Computed values

At the r²SCAN level, Co$_2$VSe$_4$ (#12) shows a magnetisation of 0.28 T and a spin polarisation at Fermi level of 99 %. According to r²SCAN, melt-quenched amorphous (SiO$_2$)$_{0.817}$(Y$_2$O$_3$)$_{0.183}$ (remark: a learned potential made the glass) has a static dielectric constant of 7.810. According to r²SCAN+rVV10, tetragonal CuAl$_2$(101) grown on tetragonal Cu$_2$HgGeS$_4$(110) has a shortest distance across of 2.24 Å and an interface dipole of -0.73 eV. According to r²SCAN+rVV10, orthorhombic RbO(001) grown on orthorhombic CaZrO$_3$(001) has a work of separation of 0.256 J/m², a shortest distance across of 3.14 Å and an interface dipole of -0.442 eV. At the r²SCAN level, hafnium titanate (#1) (at 300 kelvin) shows a median free path (heat carriers) of 39 nm, a median speed (heat carriers) of 2.8 km/s and a median lifetime (heat carriers) of 13 ps. According to r²SCAN, SrB$_2$S$_4$ (#148) has a percent change of axes for 1 percent of volume (a) of 0.14 and a percent change of axes for 1 percent of volume (c) of 0.72. According to r²SCAN+rVV10, Na$_2$ZnGe$_2$Se$_6$ (#140) (at 300 kelvin) has a median free path (heat carriers) of 14 nm, a median speed (heat carriers) of 1.7 km/s and a median lifetime (heat carriers) of 6.5 ps. At the B3LYP level, chromium(III) oxide (#167) (based on the r²SCAN + U crystal structure) shows a calculated least direct gap of 4.67 eV. Measurements on Cr2O3 (corundum, R-3c) find a smallest direct gap of 3.2 eV (film, 300 K, UV-Vis-IR absorption). At the DD-r²SCANH level, Mg$_2$Cd$_2$Zn$_2$Te$_5$S (#5) shows a calculated smallest direct gap of 2.465 eV. According to r²SCAN, CaNb2N4 (Cmcm) has a gap slope with pressure of -17.2 meV/GPa, a calculated gap slope with log volume of 3.43 eV, a calculated least direct gap slope with log volume of 2.69 eV and a hydrostatic bulk modulus of 200 GPa. According to r²SCAN, Sc8IrPd2 (C2/m) has an elastic constant (C11) of 134 GPa, an elastic constant (C12) of 59.1 GPa, an elastic constant (C13) of 66.7 GPa, an elastic constant (C22) of 142 GPa, an elastic constant (C23) of 61.7 GPa and an elastic constant (C33) of 139 GPa. According to SevenNet-l3i5+D3(BJ) (machine-learned potential), KAlTe$_2$ (#66) has a shear modulus (Hill average) of 5.44 GPa, a Young's modulus (Hill average) of 14.47 GPa, an energy relative to the C2/c structure of 26.07 meV/atom, a Poisson's ratio (Hill average) of 0.329, a longitudinal speed of sound in a polycrystal of 2.350 km/s and a transverse speed of sound in a polycrystal of 1.186 km/s. According to r²SCAN+rVV10, Ca3PI3 (I4132) (at 300 K) has an isotopically pure lattice thermal conductivity of 1.4 W/(m K), an isochoric heat capacity of 1.20 MJ/(m³ K), a heat capacity weighted anharmonic linewidth percent of frequency of 2.0 and a cubic forces at classical thermal displacements percent of harmonic of 21. According to r²SCAN, Ca2Ag7Al3 (P2/m) has a nearest neighbours (Ag–Al) of 2.67 Å and a nearest neighbours (Ca–Ag) of 3.13 Å. At the r²SCAN+rVV10 level, cubic BaF$_2$(110) grown on cubic GaN(110) shows a work of separation of 1.18 J/m², a shortest distance across of 2.09 Å and an interface dipole of -3.30 eV. According to vdW-DF, RhSb (#194) has a lowest optical phonon at the zone centre (negative if imaginary) of 99.06 cm⁻¹. At the r²SCAN level, the (001) face of SrIn$_4$ (#139) (top layer Sr, then In) shows a work function of 2.56 eV. According to r²SCAN, Sc$_3$InSn$_2$ (#15) has a mean Bader basin volume (Sc) of 13.3 Å³, a mean Bader basin volume (In) of 30.9 Å³ and a mean Bader basin volume (Sn) of 33.0 Å³. At the r²SCAN with HSE06 band edges level, Sm on Sr's site in Sr2AlNbO6 (Fm-3m) (in the growth that favours it most) (remark: further charges may be stable) shows a formation energy with Fermi level in mid gap of -0.75 eV. At the r²SCAN level, Sr2CuPtO6 (R-3) shows a nearest neighbours (Pt–O) of 1.98 Å, a nearest neighbours (Cu–O) of 2.01 Å and a nearest neighbours (Sr–O) of 2.48 Å. According to r²SCAN, Zn5HgSiO8 (Immm) has a volume of 10.8 Å³ per atom. At the r²SCAN+U level, CrZrSbO$_6$ (#102) shows an energy above hull of 43 meV/atom, a density of 5.78 g/cm³ and a formation energy with spin-orbit coupling of -2.564 eV/atom. According to PBEsol, K$_6$Au$_2$IBr$_3$ (#5) has a calculated band gap of 3.34 eV. According to r²SCAN, MnFeB (P4/nbm) (2 + 2 superlattice) (remark: doubtful: it includes the strain energy of another functional's geometry) has an energy of formation of -0.15 eV per atom.